First-principles data

Q: What does r2SCAN+U give for VCaRb$_2$F$_6$ (Fm$\bar{3}$m)?
A: The magnetic moment is 0.0 μB per atom.

Task: estimate the r²SCAN result for Si$_5$Ge$_2$Sn$_3$ (Imm2).
Answer: computed gap between filled and empty levels 0.129 eV

Task: estimate the r2SCAN+rVV10 result for Au$_6$Cs$_4$S$_5$ (P31m).
Answer: rms displacement at 298 K (Cs, c) 0.170 Å, rms displacement at 298 K (Cs, perpendicular to c) 0.186 Å, rms displacement at 298 K (Au, c) 0.173 Å, rms displacement at 298 K (Au, perpendicular to c) 0.157 Å, rms displacement at 298 K (S, c) 0.191 Å and rms displacement at 298 K (S, perpendicular to c) 0.175 Å

Task: estimate the evGW@r2SCAN result for NaBiCl6 (R-3m).
Answer: computed band gap 3.8 eV

Q: What does r²SCAN give for Cu$_2$RhFe (I$\bar{4}$m2)?
A: The magnetisation is 0.93 T and the spin polarisation at Fermi level is -39 %.

Q: What does r²SCAN give for PbCs$_2$GeO$_4$ (Pmmn)?
A: The energy above hull is 39 meV/atom, the cohesive energy is 4.12 eV/atom, the density is 5.90 g/cm³ and the formation energy with spin-orbit coupling is -1.658 eV/atom.

Task: estimate the r2SCAN with HSE06's shift result for amorphous Ga52Zn48 oxide (remark: a learned potential made the glass).
Answer: refractive index at 633 nm 1.926

Task: estimate the a hydrogen-like model (on r2SCAN's band mass) result for C on As's site in BeZnSn2As4 (I-4) (remark: a hydrogen-like estimate).
Answer: defect's acceptor level, above the valence-band top 0.03 eV and defect's deepest level, from the nearer band edge 0.03 eV

Task: estimate the r2SCAN and HSE06 result for CdCuF$_4$ (I4/mcm).
Answer: electronic permittivity 2.51, ionic permittivity 4.42, refractive index 1.58, birefringence 0.023, reflectance below the gap 0.051 and electronic polarisability 5.83 Å³ per formula unit

Q: What does HSE06+D3 give for C$_8$H$_4$N$_2$Se$_2$ (P2$_1$/c)?
A: The computed band gap is 3.7 eV.

Q: What does r2SCAN+SOC give for electron transport in BiInPt$_2$Ti$_2$ (I$\bar{4}$2d) (remark: The undoped crystal's own electrons and holes change the coefficient by 10 μV/K or more up to 10¹⁸ per cm³ at 600 K and up to 10²⁰ at 900 K, and the second set's often at heavier doping and lower temperature too. Those values, of which some even have their sign reversed, hang on the gap, and on giving electrons and holes the same relaxation time)?
A: The Seebeck coefficient at 300 K (doping 1e+18 per cm³) is -694 μV/K, the Seebeck coefficient at 300 K (doping 1e+19 per cm³) is -496 μV/K, the Seebeck coefficient at 300 K (doping 1e+20 per cm³) is -302 μV/K and the Seebeck coefficient at 300 K (doping 1e+21 per cm³) is -126 μV/K.

Task: estimate the r²SCAN result for Zn$_4$AuZr (I$\bar{4}$m2).
Answer: volume 16 Å³ per atom

Q: What does r2SCAN+rVV10 give for Sr2CeS4 (Pbam)?
A: The electron density of states mass is 34 m_e, the effective density of conduction states at 300 K is 4.9e+21 per cm³, the distance to the next conduction band is 0.00 eV, the hole mass is 2.6 m_e, the hole density of states mass is 5.1 m_e and the effective density of valence states at 300 K is 2.9e+20 per cm³.

Task: estimate the HSE06 result for LiTa3Ir3AlSn2 (Imm2).
Answer: computed band gap 1.4 eV

Task: estimate the r²SCAN result for B1 zinc monoselenide (remark: has imaginary modes).
Answer: most imaginary phonon frequency -78 cm-1 and highest phonon frequency 200 cm-1

Q: What does HSE06+D3 give for gadolinium manganite (GdMnO$_3$) (Pnma)?
A: The lattice constant a is 5.828 Å, the lattice constant b is 7.360 Å and the lattice constant c is 5.279 Å.
When it is measured, a = 5.866, b = 7.431, c = 5.318 Å (diffraction, on the paper's own axes).

Task: estimate the r2SCAN+rVV10 result for a P$\bar{6}$2m TaN(10$\bar{1}$0)/R$\bar{3}$ ZnTiO$_3$(0001) junction.
Answer: shortest distance across 1.95 Å and interface dipole 0.507 eV

Task: estimate the optB88-vdW result for Cl at the N position in indium mononitride (InN) (F$\bar{4}$3m) (1 in 16) (remark: doubtful: it includes the strain energy of another functional's geometry).
Answer: substitution energy 0.2 eV

Q: What does r2SCAN+U and HSE06 give for MgCrTiP$_3$O$_{12}$ (R3c) (remark: signs depend on the cell's orientation)?
A: The piezoelectric strain coefficient (d15) is -2.1 pC/N, the piezoelectric strain coefficient (d22) is 0.4 pC/N, the piezoelectric strain coefficient (d31) is -0.1 pC/N and the piezoelectric strain coefficient (d33) is -0.4 pC/N.

Task: estimate the r²SCAN result for GaNiZrLi (F$\bar{4}$3m) (at 300 K).
Answer: cubic forces at classical thermal displacements percent of harmonic 12, four phonon percent of heat carrying phonons scattering 17 and tunnelling percent of conductivity 1

Q: What does r²SCAN give for SnBa$_2$P$_2$ (P2$_1$/c)?
A: The formation energy is -1.0 eV per atom.

Q: What does HSE06 give for Bi$_2$Sr$_2$Ba (P$\bar{3}$m1) (on the lattice of BaSr2Sb2) (remark: doubtful: two programs disagree under PBEsol)?
A: The mean distance to the nearest neighbour is 3.376 Å.

Task: estimate the vdW-DF2 result for cubic cobalt diselenide (Pa$\bar{3}$).
Answer: spin moment of Co 1.02 μB

Task: estimate the r²SCAN result for a (20$\bar{1}$) slab of Cu$_{11}$NiGe$_4$ (P2$_1$/m) (no spin).
Answer: surface energy 1.1 J/m²

Q: What does LDA give for Al$_5$NiLa$_3$ (P$\bar{6}$2m)?
A: The formation energy is -0.4 eV per atom.

Q: What does mBEEF give for tantalum monophosphide (TaP) (Fm$\bar{3}$m)?
A: The volume is 16 Å³ per atom.

Task: estimate the r²SCAN result for VCo2Ni (P4/mmm).
Answer: resistivity times mean free path along worst axis 16.8 ×10⁻¹⁶ Ω m² and spin polarisation of current -54 %

Q: What does r²SCAN give for LaMgAu4Ga2 (R-3m)?
A: The nearest neighbours (Au–Ga) is 2.70 Å, the nearest neighbours (Mg–Au) is 2.74 Å and the nearest neighbours (La–Au) is 3.14 Å.

Q: What does HSE06 give for CuBSSe (Cc)?
A: The lowest optical phonon at the zone centre (negative if imaginary) is 85.07 cm⁻¹.

Task: estimate the r²SCAN result for the (100) surface of Ti3Au4 (I4/mmm) (5.0 Å film) (remark: doubtful).
Answer: density of states within about 0.2 eV of the Fermi level 0.719 states/eV per atom, spin polarisation near the Fermi level 18.79 % and largest spin moment on one atom 1.413 μB

Q: What does r²SCAN give for Pd$_4$Sc$_3$Y (P4/mmm)?
A: The states at the Fermi level is 0.59 per eV per atom.

Q: What does HSE06+D3 give for hydrogen chloride (HCl) (Pnma) (remark: doubtful: two programs disagree under rev-vdW-DF2)?
A: The volume is 21 Å³ per atom.
Measurements on HCl (Cmc21) find a volume of 19.77 Å³/atom (diffraction).